Computed values

[HSE06] ScAuAl [P-62m, no. 189]: formation energy = -0.84 eV per atom
[r²SCAN+U+rVV10] V3IBr7 [Cm]: site moments (I) = -0.03 μB
[r²SCAN+U] Np(PO4)Cl [C2/m, no. 12]: sizes of spin moments (with spin-orbit coupling, Np) = 2.47 μB
[r²SCAN with spin–orbit coupling] Sr2TeF2 [I4/mmm, no. 139], conduction-band electrons: Seebeck coefficient at 900 K (doping 1e+18 per cm³) = -724 μV/K, Seebeck coefficient at 900 K (doping 1e+19 per cm³) = -526 μV/K, Seebeck coefficient at 900 K (doping 1e+20 per cm³) = -328 μV/K, Seebeck coefficient at 900 K (doping 1e+21 per cm³) = -138 μV/K
[rev-vdW-DF2] NbFeSb [F-43m]: bulk modulus = 172 GPa
[r2SCAN] Y2Mg3Ag2 [C2/m, no. 12]: permittivity at 633 nm (ε1) = -9.4, permittivity at 633 nm (ε2) = 11
[r²SCAN with spin–orbit coupling] perovskite lanthanum indate, conduction-band electrons: Seebeck coefficient at 900 K (doping 1e+18 per cm³) = -542 μV/K, Seebeck coefficient at 900 K (doping 1e+19 per cm³) = -346 μV/K, Seebeck coefficient at 900 K (doping 1e+20 per cm³) = -162 μV/K
[r²SCAN+rVV10] Ti2AlN [P63/mmc]: bulk modulus = 170 GPa [observed: bulk modulus = 176.3 GPa (ultrasonic pulse echo)]
[r2SCAN] Mo2Pd3 [I4/mmm, no. 139]: volume = 15.0 Å³ per atom
[r2SCAN] La4Mg3Co2 [P2/m, no. 10] (remark: the magnetic order is undecided): largest atomic moment = 1.31 μB, magnetisation = 0.00 T, size of the spin polarisation at Fermi level = 0.00 %, lead of parallel spins over the best other order = -4 meV per magnetic atom
[r²SCAN+rVV10] Tl3AgTe2 [P21/c, no. 14]: bulk modulus = 30 GPa
[r²SCAN with HSE06 band edges] barium dititanate [Pnma, no. 62], H_{i} center: transition level above valence band (+1/0) = 3.77 eV, transition level below conduction band (+1/0) = 0.76 eV
[r²SCAN+rVV10] Hg4As3P5 [P1, no. 1]: net magnetic moment = 0.00 μB per atom
[HSE06] NaZnF4 [P21/c, no. 14]: calculated least direct gap = 1.98 eV
[r2SCAN] HfCu4Cd [F-43m, no. 216], (100) surface: work function = 4.49 eV
[r²SCAN+rVV10 with HSE06 band edges] BaB2Se4 [Cccm, no. 66], La_{Ba} center, growth conditions most conducive to defect formation (remark: further charges may be stable): formation energy with Fermi level in mid gap = 1.09 eV